DFT results

Ga2Ti7O6 in No. 12 by r²SCAN+DMFT at 600 K → magnetic ions' share of the states at the poorer edge of the gap by DMFT, taken as 0 if there is no gap or a wide band sets it 0.00 %
Ru2HfSi in No. 225, hole-type charge carriers by r²SCAN+SOC (remark: The undoped crystal's own electrons and holes change the coefficient by 10 μV/K or more up to 10¹⁹ per cm³ at 600 K and up to 10¹⁹ at 900 K, and the second set's often at heavier doping and lower temperature too. Those values hang on the gap, and on giving electrons and holes the same relaxation time. HSE06 gives these bands a gap of 0.80 eV) → highest power factor over relaxation time (with a coefficient of at least 100 microvolt per K, 300 K) 4.6 ×10¹⁰ W/(m K² s)
NiRhSn4 in No. 140 by r2SCAN meta-GGA → reflectance (450 nm) 53 %, reflectance (550 nm) 54 %, reflectance (633 nm) 55 %, reflectance (650 nm) 56 %
beta-GeS2 by MS2 → formation energy -0.4 eV/atom [experiment: formation enthalpy = -125 kJ/mol (at 298 K, by fluorine bomb calorimetry)]
YZr2Al in No. 63 by r2SCAN meta-GGA → field gradient Vzz (Y) -1.54 ×10²¹ V/m², field gradient's asymmetry (Y) 0.13, field gradient Vzz (Al) 0.62 ×10²¹ V/m², field gradient's asymmetry (Al) 0.55, quadrupole coupling size (Al) 2.19 MHz, highest NQR line (Al) 0.624 MHz
Ba2Ca2BiPO in No. 107 by r²SCAN+rVV10 and r²SCAN → largest longitudinal e 0.42 C/m², largest longitudinal d 7.6 pC/N, largest shear d 8.4 pC/N, size of hydrostatic d 0.5 pC/N, largest longitudinal g 42.3 mV m/N, largest thickness coupling k2 1.3 %
KNaTe in No. 62 by r²SCAN+rVV10 → elastic constant (C44) 16.1 GPa, elastic constant (C55) 11.4 GPa, elastic constant (C66) 13.8 GPa
GeB2O4 in No. 60 by HSE06 hybrid DFT → calculated least direct gap 4.30 eV